At the HSE06 level, Sr2ZrTiO6 (P4/mmm) shows a calculated E_gap of 3.32 eV. At the DD-PBE0 level, monoclinic In2GaSe3 (C2/m) shows a calculated E_gap of 1.62 eV. At the WC level, YInCu2Te4 (P2/m) shows a calculated E_gap of 0.00 eV. At the r²SCAN level, trigonal Ag6MgGe2O6 (P-31m) shows a calculated E_gap of 0.00 eV. According to DD-r2SCANH with spin-orbit coupling, BaNb2O6 (Pbam) has a calculated E_gap of 4.78 eV. Experimentally, BaNb2O6 (C2221) has a band gap of 3.84 eV (powder, diffuse reflectance). At the rVV10 level, trigonal Sc2GeSb2Te7 (P-3m1) (+2% biaxial strain in the (0001) plane, other dimensions held) shows a calculated E_gap of 0.50 eV. At the HSE06 level, monoclinic Na10CaIn8TiS20 (P2/m) shows a calculated E_gap of 1.65 eV. At the HSE06 level, monoclinic BiSc12Al11N24 (Pm) shows a calculated E_gap of 2.42 eV. At the r2SCAN+U+rVV10 level, monoclinic MnGeI4 (C2/m) shows a calculated E_gap of 2.49 eV. According to CAM-B3LYP, orthorhombic IrS2 (iridium disulfide) (Pnma) (on the r2SCAN structure) has a calculated E_gap of 3.72 eV. In experiments on it, the optical gap is 0.9 eV (orthorhombic, polycrystal, p-type). According to r²SCAN, rhombohedral Cu3NiCr8S16 (R3m) has a calculated E_gap of 0.00 eV. According to HSEsol, trigonal CdMg7S6Se2 (P3m1) (+1% biaxial strain in the (0001) plane) has a calculated E_gap of 3.28 eV.